First-principles data

We ran r²SCAN on AlB4N5 in I-4 (+4.5% isotropic strain within the (001) plane) and found that its volume is 7 Å³ per atom. Experiment gives AlN (P63mc) at ambient pressure a volume of 10.43 Å³/atom (diffraction). When AlN in P42/mnm (P = 3 GPa) is calculated with OFR2, the volume is 11 Å³ per atom. When KSmAg6Sc3NbO12 in P312 is calculated with r²SCAN, the volume is 15 Å³ per atom. When Zr2PdGa in P4/mmm is calculated with rev-vdW-DF2, the volume is 18 Å³ per atom. In experiments on V3Ge (Pm-3n), the volume is 13.69 Å³/atom (diffraction). When A15 V3Ge in Pm-3n is calculated with BEEF-vdW, the volume is 14 Å³ per atom. When Cs4TlBi3 in P21/c is calculated with r2SCAN+rVV10, the volume is 45 Å³ per atom. When Mg2ZnN2 in I4/mmm is calculated with HSE06, the volume is 12 Å³ per atom. We ran r²SCAN on Ba2AgAu2 in Immm and found that its volume is 30 Å³ per atom. When Nd2BC in C2/m is calculated with r2SCAN+rVV10, the volume is 22 Å³ per atom. When keithconnite (Pd20Te7) is calculated with r²SCAN, the volume is 17 Å³ per atom. When Na2PbNpCl8 in P2/m is calculated with r2SCAN+rVV10, the volume is 28 Å³ per atom. We ran r2SCAN+U on CuCoCrO4 in P4122 and found that its volume is 10 Å³ per atom.